crystal; space group; case; theory; Sommerfeld coefficient [mJ/(mol K²)]; lab value
LuScCu4O8; I-4; -; PBEsol+DMFT; 46.86; -
TiNiAl6; C2/m; C2/m-ordered, unlike-pair fraction 50%; PBEsol+DMFT; 8.176; -
Ca2LuNi7P3; I-4m2; on the lattice of Ca2LuPt7P3; PBEsol+DMFT; 37.71; -
L10 CoPt; P4/mmm; -0.75% biaxial strain in the (001) plane; PBEsol+DMFT; 34.84; -
CoPt3; C2/m; +1.2% biaxial strain parallel to (001); PBEsol+DMFT; 78.84; -
(100) B19 TiAu surface; -; t_film = 13.8 Å; PBEsol+DMFT; 14.024; -
WIrCo2; Cmcm; -0.8% biaxial strain parallel to (010); PBEsol+DMFT; 13.164; -
Hf2Ru; P4/mmm; -; PBEsol+DMFT; 5.457; -
SrNiPtSn2; P4/nmm; -; PBEsol+DMFT; 6.595; -
NbB4; P63/mmc; -; PBEsol+DMFT; 3.965; -
TiNi8; I4/mmm; (100) surface, 3.7 Å film; PBEsol+DMFT; 168.30; -
Hf2PdNi3Al2; P3m1; -1% uniaxial strain parallel to [11-20]; PBEsol+DMFT; 13.384; -
Co2Ni2GeTi; P4mm; -; PBEsol+DMFT; 14.862; -
CoIr2Si4; C2/m; on the lattice of CoIr2Ge4; PBEsol+DMFT; 11.774; -
HfFe2Al; Pm-3m; -; PBEsol+DMFT; 17.488; -
ruthenium dioxide (RuO2); P42/mnm; -; PBEsol+DMFT; 14.193; Sommerfeld coefficient = 5.13 mJ/(mol K²) (from 1.1 to 10 K, from the heat capacity, on a single crystal)
Ti2Mo; C2/m; -; PBEsol+DMFT; 11.157; -
WRuAl2; Ama2; -; PBEsol+DMFT; 6.220; -
TiW6Al; R-3m; -; PBEsol+DMFT; 16.008; -
HfNbAg; P4/nmm; -; PBEsol+DMFT; 6.210; -
MgScNi; -; (001) film, about 8 Å thick (on the ordered crystal's own axes), with In for the outermost Mg; PBEsol+DMFT; 5.124; -
(110) Ti2VCN2 surface; I4/mmm; t_film = 8.3 Å; PBEsol+DMFT; 9.504; -
(100) VPd5Au2 surface; I4/mmm; t_film = 3.9 Å; PBEsol+DMFT; 38.016; -
Sn3VS7Te; P3m1; -; PBEsol+DMFT; 65.45; -